DFT results

scandium zirconium titanium nitride (Sc2ZrTi2N5) (R-3m) / r2SCAN meta-GGA / shear modulus: 183 GPa / modulus of elasticity in tension: 441 GPa
sulvanite-type Cu3TaSe4 / r2SCAN meta-GGA / theoretical band-gap energy: 1.78 eV [experiment: band gap = 2.43 eV (powder, optical absorption)]
CeZnGeO (P4/nmm) / r2SCAN meta-GGA / Ge 4s orbital occupancy per atom: 1.6 / occupied Ge 4s band center relative to the Fermi level: -8.48 eV / Ge 4p orbital occupancy per atom: 3.5 / occupied Ge 4p band center relative to the Fermi level: -2.40 eV / O 2p orbital occupancy per atom: 4.6 / occupied O 2p band center relative to the Fermi level: -4.85 eV
Hf2ZnGa3 intermetallic (Cmmm) / r2SCAN meta-GGA / interband ε2 at 3 eV: 20 / interband ε2 at 5 eV: 9.8
La3YNi8 intermetallic (Cm), neutral vacancy on the nickel sublattice (site 1 of 4), relative to the pure elements, supercell of 36 atoms / PET-OMat-S (machine-learned potential) / energy of formation: 1.62 eV
ZnNiSb2O5 (P-1) / r²SCAN+U+rVV10 / largest atom-resolved magnetic moment: 1.70 μ_B / saturation magnetization: 0.00 T
L12 ZrRh3 (Pm-3m) / PBE+D3 / shear modulus of a randomly oriented polycrystal: 125 GPa / polycrystalline Young's modulus E: 318 GPa / isotropic Poisson's ratio: 0.271 / single-crystal elastic constant C11: 347 GPa / single-crystal elastic constant C12: 174 GPa / single-crystal elastic constant C13: 174 GPa
NaNd(SO4)2·H2O (P3121) / r2SCAN meta-GGA / density: 3.46 g cm⁻³
LaRuAl3 (P63/mmc) / r2SCAN meta-GGA / La 5d orbital occupancy per atom: 2.4 / occupied La 5d band center relative to the Fermi level: -2.54 eV / La 4f orbital occupancy per atom: 0.2 / occupied La 4f band center relative to the Fermi level: -1.35 eV / Ru 4d orbital occupancy per atom: 7.7 / occupied Ru 4d band center relative to the Fermi level: -2.90 eV
CaCuSF (P4/nmm), sulfur-on-fluorine antisite, growth conditions giving the lowest defect formation energy / r²SCAN with HSE06 band edges (remark: further charges may be stable) / formation energy at the VBM for charge state 0: 3.89 eV / formation energy at the VBM for charge state -1: 4.03 eV
V2WRu3 intermetallic (P4/mmm) / r2SCAN meta-GGA / real relative permittivity (n² − k²) at 633 nm: 8.9 / dielectric loss factor ε″ at 633 nm wavelength: 43
Ag4GaAl7 intermetallic (P-3m1) / r2SCAN meta-GGA / reflection dip wavelength λ_dip: 430 nm / reflectivity at the dip: 75 %
Ca2NCl (R-3m), n-type conduction / r²SCAN+SOC / S at carrier concentration 1e+18 cm⁻³ and T = 600 K: -629 μV K⁻¹ / S at carrier concentration 1e+19 cm⁻³ and T = 600 K: -431 μV K⁻¹ / S at carrier concentration 1e+20 cm⁻³ and T = 600 K: -238 μV K⁻¹ / S at carrier concentration 1e+21 cm⁻³ and T = 600 K: -83 μV K⁻¹
cadmium mercury zinc telluride (CdHgZn3Te5) (Imm2) / HSE06 hybrid DFT / theoretical band-gap energy: 1.45 eV
bismuth zinc palladium oxide (Bi2ZnPdO6) (R3), n-type conduction / r²SCAN+SOC (remark: The undoped crystal's own electrons and holes change the coefficient by 10 μV/K or more up to 10¹⁹ per cm³ at 900 K, and the second set's often at heavier doping and lower temperature too. Those values hang on the gap, and on giving electrons and holes the same relaxation time. r2SCAN usually makes a gap too narrow. HSE06 gives these bands a gap of 1.74 eV) / maximum power factor divided by relaxation time at 300 K: 10 ×10¹⁰ W/(m K² s) / maximum power factor divided by relaxation time at 600 K: 26 ×10¹⁰ W/(m K² s) / maximum power factor divided by relaxation time at 900 K: 42 ×10¹⁰ W/(m K² s)
yttrium rhodium germanide (Y2Rh2Ge) (C2/c) / r2SCAN meta-GGA / density of states at the Fermi level: 0.65 per eV per atom
holmium scandium oxide (Ho3ScO6) (R-3) / r2SCAN meta-GGA / specific heat cv at 298 K: 0.313 kJ/(kg K)
In6S7(001) covered by PbCl2(001) / r²SCAN+rVV10 / W_sep: 0.266 J m-2 / shortest nearest-neighbour distance across the interface: 2.79 angstrom / interfacial dipole shift: -0.296 eV
Fd-3m SrPd2(111) on P6422 TaSi2(0001) / r²SCAN+rVV10 / W_sep: 2.55 J m-2 / shortest nearest-neighbour distance across the interface: 2.40 angstrom / contact potential across the interface: -1.33 eV
hafnium nitride (Hf3N4) (C2/m), temperature: 300 K / r2SCAN meta-GGA / phonon thermal conductivity: 13 W m-1 K-1 / lattice thermal conductivity κl in the absence of isotopic disorder: 13 W m-1 K-1 / lattice thermal conductivity κL for 100 nm grains: 8.2 W m-1 K-1 / thermal diffusivity due to phonons: 5.4 mm²/s / volumetric heat capacity at constant volume: 2.39 MJ/(m³ K) / anharmonic phonon line width in % of frequency (heat-capacity-weighted average): 1.5
SnPb3Se2Te2 (Cmmm) / MACE-MPA-0 (machine-learned potential) / bulk elastic modulus: 39 GPa
Tl3BSe3 (P2_1/m), thallium self-interstitial / r²SCAN+rVV10 with HSE06 band edges / E(1+/0) - E_VBM: 0.97 eV / E_CBM - E(1+/0): 0.26 eV
a-Se-Te-Ge (37 at.% Te and 9 at.% Ge, balance Se) / r²SCAN with HSE06's shift (remark: a learned potential made the glass) / RI at 1550 nm: 3.512
CoRh5Al4 (P4/mmm) / r2SCAN meta-GGA / shear modulus: 113 GPa / modulus of elasticity in tension: 289 GPa / ν: 0.27 / density: 8.61 g cm⁻³ / K: 214 GPa / universal elastic anisotropy (AU): 0.08
Si(110) covered by MgAl2O4(100), coincidence cell 3 / r²SCAN+rVV10 / shortest nearest-neighbour distance across the interface: 1.68 angstrom
lanthanum copper antimonide (La3Cu3Sb4) (I-43d), copper self-interstitial, growth conditions giving the lowest defect formation energy / r²SCAN with HSE06 band edges / midgap formation energy: 1.28 eV
Mg5CuAg4 (P4/mmm) / r2SCAN meta-GGA / interband ε2 at 0.5 eV: 18 / interband ε2 at 0.75 eV: 22 / interband ε2 at 1 eV: 8.5 / interband ε2 at 1.25 eV: 8.2 / interband ε2 at 1.5 eV: 10 / interband ε2 at 2 eV: 20
Sc6Sb3AsSe2 (C2/m) / r2SCAN meta-GGA / Sc 3d orbital occupancy per atom: 1.8 / occupied Sc 3d band center relative to the Fermi level: -2.93 eV / Sb 5s orbital occupancy per atom: 1.6 / occupied Sb 5s band center relative to the Fermi level: -9.88 eV / Sb 5p orbital occupancy per atom: 4.0 / occupied Sb 5p band center relative to the Fermi level: -2.95 eV
strontium lanthanum manganese oxide (SrLa2Mn2O7) (I4mm) / r²SCAN+U / net magnetization: 0.67 μ_B/atom
barium calcium silver sulfide (Ba2CaAg2S4) (C2/m) / r²SCAN+rVV10 / shear modulus: 28.7 GPa / modulus of elasticity in tension: 73.6 GPa / ν: 0.28 / density: 5.02 g cm⁻³ / K: 56.7 GPa / universal elastic anisotropy (AU): 0.17
Mn3Al intermetallic (I4/mmm) / r2SCAN meta-GGA / density: 5.94 g cm⁻³ / energy above the convex hull of competing phases: -24 meV per atom / cohesive energy: 3.51 eV/atom / total DOS at the Fermi energy: 0.54 per eV per atom
Na3AsS3 (P2_13), nitrogen incorporated on the sulfur sublattice, growth conditions giving the lowest defect formation energy / r²SCAN with HSE06 band edges / midgap formation energy: 2.71 eV